Calculated properties

Formula, Symmetry, Functional, Result, expt.
Lu3Ir7B2, I4/mmm, r²SCAN, density 16.44 g/cm³; energy above competing phases 270 meV/atom; cohesive energy 6.83 eV/atom; states at Fermi level 0.46 per eV per atom, -
Ca3NbBi5, P63/mcm, r²SCAN, density 8.06 g/cm³; energy above competing phases 81 meV/atom; cohesive energy 3.23 eV/atom; states at Fermi level 0.53 per eV per atom, -
AuKF6, "R-3, #148", r²SCAN, density 4.98 g/cm³; energy above competing phases -124 meV/atom; cohesive energy 2.89 eV/atom, -
purple bronze Mo6TlO17, -, r²SCAN, density 4.68 g/cm³; energy above competing phases -10 meV/atom; cohesive energy 5.57 eV/atom; states at Fermi level 0.11 per eV per atom, -
K5La4Si4O16F, I-4, r²SCAN, density 4.36 g/cm³; energy above competing phases -13 meV/atom; cohesive energy 6.02 eV/atom, -
GaSbSe3, "Pnma, #62", r²SCAN+rVV10, density 5.43 g/cm³; cohesive energy 3.25 eV/atom, -
Heusler InZrAu2, "Fm-3m, #225", r²SCAN, density 12.84 g/cm³; energy above competing phases 29 meV/atom; cohesive energy 4.26 eV/atom; states at Fermi level 0.31 per eV per atom, -
Sn4AuRb3, "Pmmn, #59", r²SCAN+rVV10, density 5.03 g/cm³; energy above competing phases -30 meV/atom; cohesive energy 2.90 eV/atom, -
Pd6ScCaGe, "P2_1/m, #11", r²SCAN, density 8.52 g/cm³; cohesive energy 4.60 eV/atom; states at Fermi level 0.276 per eV per atom, -
Hf2Pd, I4/mmm, GGA-PBEsol, density 13.63 g/cm³; mean distance to the nearest neighbour 2.852 Å; lattice constant a 3.254 Å; lattice constant c 10.66 Å; mean distance from the Pd site to its 12 nearest neighbours 2.986 Å, "a = 3.251, c = 11.061 Å (X-ray powder diffraction)"
Ba2CN2Cl2, "Cmce, #64", GGA-PBE, density 4.27 g/cm³; energy above competing phases 51 meV/atom; cohesive energy 5.12 eV/atom, -
CuS, "P4/nmm, #129", r²SCAN+rVV10, density 4.67 g/cm³; cohesive energy 3.72 eV/atom; states at Fermi level 0.906 per eV per atom, "CuS (P63/mmc): cohesive energy 668 kJ/mol (heats of formation); CuS (covellite, P63/mmc): density 4.76 g/cm³ (natural, 0.14% Fe, 0.11% insoluble)"
CrSF, "Pmmn, #59", r²SCAN+rVV10, density 3.72 g/cm³; energy above competing phases 134 meV/atom; cohesive energy 4.42 eV/atom, -
Ba3Ni2As2H4, I4/mmm, r²SCAN, density 5.18 g/cm³; energy above competing phases 47 meV/atom; cohesive energy 3.44 eV/atom; states at Fermi level 0.30 per eV per atom, -
AgTl2BSe4, "Cm, #8", r²SCAN+rVV10, density 6.36 g/cm³; energy above competing phases 95 meV/atom; cohesive energy 3.32 eV/atom, -
CdCaSi2O6, "C2/c, #15", r²SCAN, density 4.15 g/cm³; energy above competing phases 23 meV/atom; cohesive energy 5.75 eV/atom, -
Ca2SnGeTe4, Cmc21, r²SCAN, density 5.05 g/cm³; energy above competing phases 27 meV/atom; cohesive energy 3.57 eV/atom, -
CrRe2Ir2, P63/mmc, r²SCAN, density 18.95 g/cm³; cohesive energy 6.71 eV/atom; states at Fermi level 0.66 per eV per atom, -
TiLaGe, "P4/nmm, #129", r²SCAN+rVV10, density 6.11 g/cm³; energy above competing phases 14 meV/atom; cohesive energy 5.13 eV/atom; states at Fermi level 0.85 per eV per atom, -
Ra2CrVO6, Fm-3m, r²SCAN+U, density 8.42 g/cm³, -
Cs2TlBi, Fm-3m, r²SCAN, density 6.01 g/cm³; energy above competing phases 233 meV/atom; cohesive energy 1.65 eV/atom, -
LaH2F, "Fm-3m, #225", r²SCAN, density 5.96 g/cm³; cohesive energy 4.17 eV/atom, -
defect chalcopyrite In2CdTe4, -, r²SCAN+rVV10, density 5.73 g/cm³; energy above competing phases -20 meV/atom; cohesive energy 2.85 eV/atom, density 5.9 g/cm³ (defect chalcopyrite)
Co2K5F12, "P-1, #2", r²SCAN+U, density 3.07 g/cm³; energy above competing phases 8 meV/atom, -